TaW3Mo4 (Pmm2)
functional: HSE06
computed energy band gap: 0.00 eV

tungsten sulfide tetrabromide (No. 2)
functional: HSE06+D3(BJ)
computed energy band gap: 2.14 eV

AgHI2 (No. 140), on the lattice of KHI2
functional: GGA-PBEsol
computed energy band gap: 0.77 eV

Ag2NpO2(PO4)2 (No. 12)
functional: HSE06
computed energy band gap: 1.80 eV

CsKGe2 (No. 195)
functional: r²SCAN
computed energy band gap: 1.18 eV

InGa4BP6 (No. 8)
functional: HSEsol
computed energy band gap: 1.27 eV

Rb3ScCl6 (No. 148)
functional: HSE06
computed energy band gap: 5.80 eV

Pt2Cu3 (No. 84), (110) face, 8.2 Å film
functional: LDA (VWN)
computed energy band gap: 0.00 eV

Zr4NiRu3 (No. 47)
functional: r²SCAN
computed energy band gap: 0.00 eV

KPtBi (No. 139)
functional: r²SCAN+rVV10
computed energy band gap: 0.00 eV

MgIn6Sn2 (No. 164)
functional: HSE06
computed energy band gap: 0.00 eV

Rb2AuCl (No. 225)
functional: LDA
computed energy band gap: 3.14 eV

strontium monoaluminate (No. 14)
functional: HSE06
computed energy band gap: 6.16 eV
measured: SrAl2O4 (P21): optical gap 6.5 eV (onset of fundamental absorption in VUV spectra)

spinel ferrous chromite
functional: vdW-DF3-opt2
computed energy band gap: 0.00 eV
measured: FeCr2O4 (Fddd): band gap 2.5 eV (single crystal, 10 K, optical conductivity onset from reflectivity)

barium nickel vanadate (No. 148)
functional: r²SCAN+U
computed energy band gap: 3.15 eV

NH4(H2O2)F (No. 62)
functional: HSE06
computed energy band gap: 6.35 eV

Y2Mo4O15 (No. 14)
functional: DD-r²SCANH with spin-orbit coupling
computed energy band gap: 6.21 eV
measured: optical gap 3.5 eV (roughly, from a Tauc plot for an indirect gap, at an unstated temperature, by diffuse reflectance, on a powder)

SrZnWO5 (No. 15)
functional: r²SCAN+D3(BJ)-ATM
computed energy band gap: 2.94 eV

SrMgSe2 (R3m), on the lattice of CaMgSe2
functional: HSE06
computed energy band gap: 2.97 eV

Rb2Na3ReO6 (No. 12)
functional: r²SCAN
computed energy band gap: 2.57 eV

MgTi7V7O24(SO4) (No. 1)
functional: r²SCAN+U
computed energy band gap: 0.72 eV

CuCd(SeO3)2 (P21/c)
functional: HSE06
computed energy band gap: 4.02 eV

K2Pd3Se4 (Fddd)
functional: r²SCAN+rVV10
computed energy band gap: 0.90 eV

tungsten(IV) selenide (No. 194), start: r²SCAN
functional: GW (G0W0@r²SCAN)
computed energy band gap: 1.20 eV
measured: band gap 1.2 eV (indirect)